Calculated properties

Calculations on cubic spinel ZnIn2O4 with PET-OMat-S (machine-learned potential) yield a volume of 13.2 Å³ per atom. Calculations on RbYS2 (R-3m, No. 166) with PET-MAD-S 1.6 (machine-learned potential) yield a volume of 27.4 Å³ per atom. In experiments on it, the volume is 26.95 Å³/atom (302 K, diffraction). Calculations on K2P2S6 (Immm, No. 71) with DFT (r2SCAN) yield a volume of 26.5 Å³ per atom. With DFT (r2SCAN), we obtain for PtGeTe (P213) a volume of 20.8 Å³ per atom. Calculations on Sc2PtSi (Amm2, No. 38) with DFT (r2SCAN) yield a volume of 18.6 Å³ per atom. Calculations on BaYbNi2P2 (P-3m1, No. 164) with DFT (r2SCAN) yield a volume of 19.2 Å³ per atom. With HSEsol, we obtain for K2AuSb (Cmcm, No. 63) a volume of 33.2 Å³ per atom. Calculations on CaAl2O(BO3)2 (R32, No. 155) with DFT (r2SCAN) yield a volume of 13.1 Å³ per atom. Calculations on B2 ThTe with DFT (r2SCAN) yield a volume of 28.8 Å³ per atom. Experimentally, ThTe (Pm-3m) has a volume of 28.02 Å³/atom (diffraction). Calculations on K2SiO3 (Cmcm) with DFT (r2SCAN) yield a volume of 16.5 Å³ per atom. As measured, K2SiO3 (P21/c) has a volume of 16.80 Å³/atom (diffraction). With r2SCAN+rVV10, we obtain for HgMnF6 (R-3, No. 148) a volume of 12.7 Å³ per atom. Calculations on K2Na2ZnSb2 (R-3m, No. 166) with r2SCAN+rVV10 yield a volume of 36.0 Å³ per atom.